TiTcRhSn in No. 216 was studied in DFT-r2SCAN, where its cell volume per atom equals 16 Å³/atom.
AlF3 in No. 191 was studied in DFT-r2SCAN, where its cell volume per atom equals 12 Å³/atom. When AlF3 (R-3c) is measured, the volume is 10.90 Å³/atom (diffraction).
Within MACE-MPA-0 (machine-learned potential), LaMnO3 in No. 148 (remark: not the ground state) is found to have a cell volume per atom of 13 Å³/atom. As measured, LaMnO3 (Pnma) has a volume of 12.12 Å³/atom (diffraction).
Within PET-OMat-S (machine-learned potential), Ti3Mo in Amm2 is found to have a cell volume per atom of 17 Å³/atom.